Simulation summary

| Crystal | Space group | Case | Method | Result | lab value |
|---|---|---|---|---|---|
| Ca4TeS3 | Pm-3m | - | PET-OMAD-S (machine-learned potential) | atomic volume 24.7 Å³/atom | - |
| rock salt sodium hydride | - | at 12 GPa | DFT (r2SCAN) | atomic volume 10.4 Å³/atom | NaH (Fm-3m) at ambient pressure: volume = 14.53 Å³/atom (diffraction) |
| AlInN2 | R-3m | +1.12% shear strain between [1-100] and [0001] | DFT (LDA) | conduction-band effective mass 0.33 m₀ | - |
| α-titanium | P6_3/mmc | -2.4% biaxial strain in the (0001) plane | DFT-PBEsol | calculated bandgap 0.00 eV | unstrained Ti (P63/mmc): band gap = 0 eV (a metal, no gap) |
| antifluorite potassium sulphide | - | at 8 GPa | DFT-PBEsol | shear modulus (VRH average) 6.63 GPa; Young's modulus (Voigt–Reuss–Hill average) 19.07 GPa; C11 63.59 GPa; C12 46.24 GPa; C44 5.53 GPa | - |
| H6Rb2Si | Fm-3m | - | hybrid DFT (HSE06) | calculated bandgap 3.17 eV | - |
| Ba3Mn2O15Ti4 | C2/m | - | PBE+U | lattice constant a 16.88 angstrom; unit-cell parameter b 3.920 angstrom; length of lattice vector c 9.631 angstrom; β (conventional cell) 103.1 ° | - |
| F5K2Ni | P4/mmm | - | r2SCAN+U | bulk modulus B0 30 GPa | - |
| Ba3FeLaO5 | R3m | - | r2SCAN+U | atomic volume 20.5 Å³/atom | - |
| Pt2Ga | Fm-3m | - | DFT-PBE | atomic volume 16.9 Å³/atom | Pt2Ga (Pmma): volume = 14.74 Å³/atom (diffraction) |
| HfPtRuSi2 | I-4m2 | - | DFT (r2SCAN) | C33 380.1 GPa; C44 76.14 GPa; isotropically averaged Drude plasma energy 5.039 eV; ab-plane unscreened plasma frequency 4.408 eV; unscreened plasma frequency along c 6.109 eV; direction-averaged ρλ 13.46 10⁻¹⁶ Ω m² | - |
| Mg4Ni2O8Pt | C2/m | - | r2SCAN+U | density 6.03 g/cm³; formation energy ΔEcp relative to the most competing phases 142 meV atom⁻¹ | - |
| As2Br4Hg5 | I-4 | - | r2SCAN+rVV10 | net spin moment 0.00 Bohr magnetons per atom | - |
| AlGa2Ru3 | P4/mmm | - | DFT (r2SCAN) | elastic shear modulus 109 GPa; E 282 GPa | - |
| TaTiMo | P3m1 | - | PET-OMat-S (machine-learned potential) | atomic volume 16.9 Å³/atom | - |
| Al3InSb4 | R3m | - | DFT-PBEsol | calculated lowest direct bandgap 0.772 eV | - |